Calculated properties

Q: What does r²SCAN+rVV10 give for NaSmTe2 (space group R-3m) (at 300 K)?
A: The frequency below which phonons contribute 50% of κ_L is 48 cm⁻¹ and the frequency below which phonons contribute 90% of κ_L is 106 cm⁻¹.

Q: What does PBEsol give for tetragonal Cu4 Np1 O5 (space group I4/m, No. 87)?
A: The polycrystalline shear modulus in the Voigt-Reuss-Hill approximation is 11.74 GPa, the Young's modulus (Voigt–Reuss–Hill average) is 34.38 GPa, the single-crystal elastic constant C11 is 225.4 GPa, the single-crystal elastic constant C12 is 186.9 GPa, the single-crystal elastic constant C13 is 138.6 GPa and the single-crystal elastic constant C33 is 146.5 GPa.

Task: estimate the r2SCAN result for tetragonal H4 Mg1 Na2 (space group I4_1/acd, No. 142).
Answer: calculated direct band gap 4.22 eV

Q: What does r2SCAN give for verneite (Na2Ca3Al2F14)?
A: The pressure coefficient of the band gap dE_g/dP is 88.9 meV/GPa, the calculated bandgap volume deformation potential α_V is -5.55 eV, the calculated direct-gap volume deformation potential a_V is -5.39 eV and the incompressibility K is 62.5 GPa.

Task: estimate the r²SCAN + spin-orbit coupling result for tetragonal Ca1 Cr1 In5 (space group P4/mmm, No. 123).
Answer: orbital moment μ_L of Cr for spins parallel to the c axis -0.038 Bohr magnetons and orbital magnetic moment of chromium with spins along the a axis -0.033 Bohr magnetons

Task: estimate the r²SCAN + spin-orbit coupling result for monoclinic Cd1 Cu2 S3 Se1 Si1 (space group Cm, No. 8) (remark: The undoped crystal's own electrons and holes change the coefficient by 10 μV/K or more up to 10¹⁸ per cm³ at 900 K, and the second set's often at heavier doping and lower temperature too. Those values hang on the gap, and on giving electrons and holes the same relaxation time. r2SCAN usually makes a gap too narrow. HSE06 gives these bands a gap of 2.08 eV).
Answer: intrinsic σ/τ at 900 K 0.0047 ×10¹⁸ per Ω m s

Q: What does LDA give for cubic CaGeO3 perovskite (space group Pm-3m, No. 221)?
A: The harmonic mean of the directional hole effective masses is 0.900 m_e.

Q: What does r2SCAN give for Ba2Ca(BO3)2 (space group C2/m)?
A: The electron effective mass at 23° from the normal to the ab plane is 0.53 m_e, the effective mass m_n* for electrons 23° away from the a axis is 1.0 m_e and the electron effective mass along [010] is 1.3 m_e.

Task: estimate the r2SCAN result for trigonal Pd1 Sc3 Zn2 (space group P-3m1, No. 164).
Answer: wavelength at the reflectance minimum 460 nm and reflectance at the dip 35 %

Q: What does r2SCAN give for orthorhombic B1 K2 O3 Tl1 (space group Pmmn, No. 59)?
A: The ΔE(VB1–VB2) is 0.00 eV.

Q: What does r2SCAN give for orthorhombic N3 W1 Y1 (space group Ama2, No. 40)?
A: The frequency of the lowest Γ-point optical mode (negative values denote imaginary frequencies) is 71.04 cm⁻¹, the ⟨ε_∞⟩ is 6.742 and the static refractive index n(0) averaged over directions is 2.597.

Q: What does r2SCAN give for hexagonal Al3 Ce1 Pd2 (space group P6/mmm, No. 191) (remark: One compound that might be among its lowest competing phases, CePdAl (from the Materials Project, space group Pmmn, with 42 atoms in its primitive cell), went uncalculated, so the energy above the hull may be too low)?
A: The energy above the ground-state hull is 0.0 meV atom⁻¹.